C20H20Cl4CuN14 (P-1, #2) by r2SCAN+rVV10 shifted to the HSE06 gap => long-wavelength refractive index 1.75, high-frequency dielectric constant 3.06, 589 nm refractive index 1.79, Δn(λ → ∞) 0.145, Δn at 589 nm 0.163, Abbe number 22
BaH2 (Pnma), at 300 K by DFT (r2SCAN) => phonon thermal conductivity 5.5 W/m-K, isotopically pure lattice thermal conductivity 5.5 W/m-K, lattice thermal conductivity κL for 100 nm grains 3.9 W/m-K, lattice thermal diffusivity (D_lat) 4.0 mm²/s, isochoric heat capacity per unit volume 1.37 MJ/(m³ K), anharmonic linewidth/frequency (heat-capacity-weighted, %) 4.7
SSeTe4Zn6 (I222, #23) by DFT (r2SCAN) => heat of formation -0.5 eV atom⁻¹
potassium ferrite (Pbca, #61) by MS2 => a 5.565 Å, b-axis lattice constant 11.170 Å, c lattice constant 15.942 Å [measured: a = 5.6, b = 11.26, c = 15.941 Å (320 K, neutron powder diffraction, on the paper's own axes)]
EuMnSbF (P4/nmm), at 300 K by DFT (r2SCAN) => phonon thermal conductivity 3.8 W/m-K, isotopically pure lattice thermal conductivity 3.8 W/m-K, lattice thermal conductivity κL for 100 nm grains 2.8 W/m-K, lattice thermal diffusivity (D_lat) 2.0 mm²/s, isochoric heat capacity per unit volume 1.84 MJ/(m³ K), anharmonic linewidth/frequency (heat-capacity-weighted, %) 1.5
In6O12W(21-31) slab (R-3, #148) by DFT (r2SCAN) (remark: perhaps lowered by a distortion) => surface energy 1.0 J/m^2
CdZnAsBr (R3m) by r2SCAN+rVV10 => N(EF) 0.015 per eV per atom
ZrTa3Fe8 (R3m) by DFT (r2SCAN) => plasma frequency 3.22 eV, root mean square (RMS) electron velocity on the Fermi surface 2.53 ×10⁵ m/s, figure of merit ρ0λ 13.4 ×10⁻¹⁶ Ω m², plasma frequency along the direction where it is lowest 2.84 eV, largest principal plasma frequency 3.40 eV, product of resistivity and electron mean free path along the most favourable axis 12.0 ×10⁻¹⁶ Ω m²
K3Na(SO4)2 (P-3m1), (0001) surface, ending in half a plane of Na over K, from the bulk band edges by DFT (r2SCAN) => surface ionization potential (IP) 4.8 eV
GeTa (P2_13, #198) by DFT (r2SCAN) => shear modulus of elasticity 99 GPa, modulus of elasticity in tension 253 GPa
I6MnPu (P-31m, #162) by r2SCAN+U+rVV10 => hole effective mass in the ab plane 2.3 m_e, effective mass of holes in the c direction 3.2 m_e
film of Fm-3m Al(110) on Fm-3m Li2S(111) by r2SCAN+rVV10 (remark: this method failed a lab check: work of separation) => work of separation (WoS) 0.371 J/m^2